crystal, space group, case, method, result, experiment
ordered Ga0.5Al0.5N, "Pmc21, no. 26", -2% uniaxial strain along [010], DFT (PBEsol), longest distance from Ga to its first shell of neighbours 1.958 Å; mean transverse strain 0.507 %, -
rubidium tin arsenide RbSnAs, "P63mc, no. 186", -, PET-MAD-S 1.6 (machine-learned potential), lowest optical phonon at the zone centre (negative if imaginary) 37.00 cm⁻¹; mean lattice thermal conductivity at 300 K 2.245 W/(m K); lattice thermal conductivity across the c axis at 300 K 2.542 W/(m K); lattice thermal conductivity along the c axis at 300 K 1.651 W/(m K); mean lattice thermal conductivity at 300 K with a single isotope of each element 2.269 W/(m K), -
I4 Mg1 Po2 Sb2, "P3m1, no. 156", -, HSE06 with spin-orbit coupling, Rashba coefficient of the valence edge in HSE06 3.78 eV Å; overall share of the conduction edge's spins on one axis in HSE06 50 %; excess of the least direct gap over the band gap with spin-orbit coupling in HSE06 0.01 eV; overall share of the valence edge's spins on one axis in HSE06 50 %; valley splitting of the valence edge in HSE06 0.000 meV, -
double perovskite NaLa2OsO6, -, -, DFT (r2SCAN), largest atomic moment 1.36 μB; magnetisation 0.00 T; lead of parallel spins over the best other order -12 meV per magnetic atom, -
potassium gallium tin oxide KGa5Sn8O16, "I-4, no. 82", -, DFT (r2SCAN), formation energy -1.6 eV per atom, -
CaNi6Be6 intermetallic, "I4/mmm, no. 139", -, DFT (r2SCAN), density 5.45 g/cm³; energy above competing phases 119 meV/atom; cohesive energy 4.37 eV/atom; states at Fermi level 0.40 per eV per atom, -
ordered Ga1.5Al4.5O8N, "P1, no. 1", close pair, DFT (LDA), net spin moment of the cell 2 μB; largest spin moment on one atom 0.965 μB, -
In2 O6 Te1, "P321, no. 150", -, DFT (r2SCAN), net magnetic moment 0.0 μB per atom, -
AlSb, F-43m, at 4 GPa, DFT (r2SCAN), volume 28 Å³ per atom, AlSb (F-43m) at ambient pressure: volume = 28.86 Å³/atom (diffraction)
C1 Hf1 N1 Ti1, "P4/mmm, no. 123", -, MACE-MPA-0 (machine-learned potential), elastic constant C44 163.8 GPa; Poisson's ratio (Hill average) 0.216; longitudinal speed of sound in a polycrystal 7.472 km/s; transverse speed of sound in a polycrystal 4.495 km/s; elastic Debye temperature 665.1 K, "C1 Hf1 N1 Ti1 (alloy, Fm-3m): Poisson's ratio = 0.21 (sound velocity)"
B2 MgAg, "Pm-3m, no. 221", "+4.5% biaxial strain in the (001) plane, other dimensions held", DFT (LDA), lowest optical phonon at the zone centre (negative if imaginary) 187.7 cm⁻¹, -
potassium sodium silver bromide KNa2AgBr4, "P4/mmm, no. 123", -, hybrid DFT (HSE06), calculated band gap 2.7 eV, -
groutite (MnO(OH)), -, -, r2SCAN+U+rVV10, volume 9 Å³ per atom, volume = 8.72 Å³/atom (diffraction)
H1 La2 Li1 O3, "Immm, no. 71", -, DFT (r2SCAN), density 6.38 g/cm³; energy above competing phases -17 meV/atom; cohesive energy 5.69 eV/atom, "density = 6.4 g/cm³ (orthorhombic, approximate value)"
defect chalcopyrite HgGa2Te4, -, -, HSE06@PBE, calculated band gap 1.4 eV, -
ordered W0.5Mo0.5STe, -, 2D sheet, HSE06@PBE, calculated smallest direct gap 1.683 eV, -
K2PtO2, Immm, -, DFT (r2SCAN), density 6.18 g/cm³; energy above competing phases -40 meV/atom; cohesive energy 3.82 eV/atom, -
Ti3Al, P63/mmc, -, EAM (force field), volume 18 Å³ per atom, "volume = 16.72 Å³/atom (300 K, diffraction)"
thallium lutetium fluoride TlLuF6, "R-3, no. 148", -, DFT (r2SCAN), net magnetic moment 0.0 μB per atom, -
Li2PtS2, Immm, compare: mixture, RPBE, band gap in RPBE 0.87 eV, -
hafnium niobium carbide HfNb3C4, "Pm-3m, no. 221", -, DFT (PBEsol), density 9.312 g/cm³; mean distance to the nearest neighbour 2.242 Å; lattice constant a 4.483 Å; mean distance from Hf to its 6 nearest neighbours 2.242 Å; mean distance from Nb to its 6 nearest neighbours 2.242 Å, -
AuCu3-type YbSn3, -, -, DFT (r2SCAN), density 8.56 g/cm³; energy above competing phases -13 meV/atom; cohesive energy 3.37 eV/atom, -
ordered In0.5Al0.5N, "R-3m, no. 166", -, PET-OMAD-S (machine-learned potential), mean lattice thermal conductivity at 300 K 10.93 W/(m K); lattice thermal conductivity across the c axis at 300 K 10.90 W/(m K); lattice thermal conductivity along the c axis at 300 K 10.98 W/(m K); mean lattice thermal conductivity at 300 K with a single isotope of each element 10.94 W/(m K), -
ordered CaTe0.5Se0.5, "P4/nmm, no. 129", -, r2SCAN+rVV10, formation energy -2.1 eV per atom, -